Computed values

YSc3 (Imm2) | DFT-r2SCAN | G-modulus: 32.8 GPa | modulus of elasticity in tension: 81.1 GPa | Poisson ratio: 0.24 | density: 3.43 g/cc | B: 51.1 GPa | universal anisotropy: 0.13
two-layer Ta$_3$SiTe$_6$ | r2SCAN+rVV10 | out-of-plane interlayer force constant per unit area: 61.7 GPa/nm | shear stiffness: 17.8 GPa/nm | interlayer gap measured between outermost atom centers: 3.31 angstrom
Ga$_3$Rh$_2$Sr$_4$ (C2/m) | DFT-r2SCAN | nearest-neighbour Rh–Ga distance: 2.54 angstrom | nearest-neighbour Sr–Rh distance: 3.00 angstrom
melt-quenched amorphous (HfO$_2$)$_{0.711}$(Al$_2$O$_3$)$_{0.205}$(TiO$_2$)$_{0.084}$ | r2SCAN+rVV10 (remark: a learned potential made the glass; this method failed its lab check; its conductivities tend to be low) | harmonic Allen-Feldman heat conductivity at 300 K: 0.877 W/m-K | thermal diffusivity at 300 K: 0.346 mm²/s
Pd$_2$Ca$_2$Sb (C2/c) | DFT-r2SCAN | mean imaginary dielectric constant ε₂ due to interband transitions at wavelengths of 800 to 2500 nm: 25
WPb$_2$F$_8$ (P$\bar{1}$) | r2SCAN+U+rVV10 | volume per atom: 14.3 A^3/atom
ordered ScGa$_{0.5}$Al$_{1.5}$ (R$\bar{3}$m) | r2SCAN+SOC | ΔH$_f$: -0.57 eV/atom
ordered MgSe$_{0.5}$S$_{0.5}$ (P$\bar{4}$m2) | DFT-r2SCAN | volume per atom: 24.4 A^3/atom
fergusonite holmium tantalate (C2/c), Zr at the Ho position | r2SCAN with HSE06 band edges (remark: 4f levels left out) | E(0/+1) - E$_{VBM}$: 4.72 eV | donor ionization energy (0/+1): 1.00 eV
ZnCdMg$_2$O$_4$ (R$\bar{3}$m), at 5 GPa | DFT-HSE06 | calculated band gap: 3.57 eV
2H-tungsten diselenide (P6$_3$/mmc), N at the Se position adjacent to Mo at the W position | DFT-HSE06 | association energy for p-type limit, E$_F$ = E$_v$ (positive if bound): -0.10 eV | association energy for E$_F$ = E$_v$ + E$_g$/2 (positive if bound): -0.12 eV | association energy for n-type limit, E$_F$ = E$_c$ (positive if bound): -0.12 eV | association energy for neutral pair from neutral constituents (positive if bound): -0.10 eV
Ag$_3$RhY$_4$ (P4/mmm) | DFT-r2SCAN | elastic constant C$_{11}$: 120 GPa | elastic constant C$_{12}$: 61.3 GPa | elastic constant C$_{13}$: 63.1 GPa | elastic constant C$_{33}$: 110 GPa | elastic constant C$_{44}$: 29.6 GPa | elastic constant C$_{66}$: 31.7 GPa
Al$_{14}$V (P4$_2$/mnm) | DFT-r2SCAN | Im ε$_{inter}$ at ħω = 0.5 eV: 199 | Im ε$_{inter}$ at ħω = 0.75 eV: 133 | Im ε$_{inter}$ at ħω = 1 eV: 107 | Im ε$_{inter}$ at ħω = 1.25 eV: 83 | Im ε$_{inter}$ at ħω = 1.5 eV: 68 | Im ε$_{inter}$ at ħω = 2 eV: 48
ReIn$_6$O$_{12}$ (R$\bar{3}$) | DFT-HSE06 | largest sphere-integrated Re moment magnitude: 0.46 Bohr magnetons
SnCaS$_2$ (Pmn2$_1$) | DFT-HSE06 | calculated band gap: 0.97 eV
SrZrF$_6$ (strontium hexafluorozirconate) (Cmme), Tm at the Sr position, in the growth that favours it most | r2SCAN with HSE06 band edges (remark: further charges may be stable) | ΔH$_f$ (E$_F$ = E$_{VBM}$ + E$_g$/2): -1.33 eV
Bi$_2$IrSc$_6$ (P$\bar{6}$2m) | DFT-r2SCAN | site-projected magnetic moment of Ir: 0.12 Bohr magnetons
AgPd$_6$W (P4/mmm) | DFT-r2SCAN | lightness in the CIE L*a*b* color space: 86 | CIELAB a*: 0.00 | CIE b*: 2 | CIELAB chroma C*: 2
AlCuHf (Imm2) | DFT-r2SCAN | nearest-neighbour Cu–Al distance: 2.44 angstrom | nearest-neighbour Hf–Cu distance: 2.86 angstrom | nearest-neighbour Hf–Al distance: 2.87 angstrom
MgNiGe (P4/nmm) | DFT-PBEsol | ab-plane electron-phonon resistivity at 300 K: 14.83 μΩ cm | phonon-limited electrical resistivity ρ$_c$ at 300 K: 17.19 μΩ cm | electron-phonon coupling parameter: 0.426 | conduction-electron mean free path at 300 K: 6.422 nm
In$_3$Y$_2$Ca$_2$ (R$\bar{3}$m) | DFT-r2SCAN | unscreened Drude plasma frequency ħω_p: 2.55 eV | smallest eigenvalue of the unscreened plasma frequency tensor: 2.43 eV | energy of the lowest-lying plasmon: 11.51 eV | negative of the ratio of the real to the imaginary part of the permittivity at 633 nm: 0.14 | percentage of solar radiation absorbed by an opaque slab: 46 % | visible light transmittance of a 10 nm film: 30 %
GaRu$_6$Ta$_5$ (Immm) | DFT-r2SCAN | volume per atom: 15.3 A^3/atom
ScAgSe$_2$ (R$\bar{3}$m) | rMS-RPBEl | calculated band gap: 1.29 eV
Sr4Se3 (R-3m) | DFT-PBEsol (remark: without LO-TO splitting) | highest Γ-point phonon frequency: 168 cm⁻¹
MgNb2O6 (Pbcn), (211) surface | DFT-r2SCAN | surface energy σ: 1.10 J/m²
La2ScAg3 (P4/mmm) | DFT-HSE06 | calculated band gap: 0.00 eV
Ba6Ag5Bi (Immm) | DFT-r2SCAN | (ρλ)_max (worst transport axis): 38.7 ×10⁻¹⁶ Ω m²
sarabauite CaSb$_{10}$O$_{10}$S$_6$, O-on-S antisite defect, site 8f at 0.17 0.07 0.31 | r2SCAN with HSE06 band edges (remark: further charges may be stable; The perfect crystal gains by a distortion that a defect or a carrier set off in another calculation, so it is probably unstable at 0 K, and these numbers are for the undistorted form) | E(0/+1) - E$_{VBM}$: 0.29 eV | donor ionization energy (0/+1): 2.21 eV
Hf3SiO8 (I-42m), (101) surface, ending in O over Hf and O, from the bulk band edges | DFT-HSE06 | surface electron affinity (EA): 1.33 eV
ZnIn2Te4 (I-4), on the r2SCAN+rVV10 structure | GLLB-SC | calculated band gap: 1.67 eV; vs measured: band gap = 1.4 eV (roughly, a direct gap, at an unstated temperature, by optical absorption)
SnGaZr$_6$ (Pm$\bar{3}$) | DFT-r2SCAN | magnetization: 0.095 T | P(E$_F$): 25 %
ZnHg$_4$SeTe$_4$ (I$\bar{4}$m2), +2% biaxial strain in the (001) plane, other dimensions held | vdW-DF | calculated band gap: 0.00 eV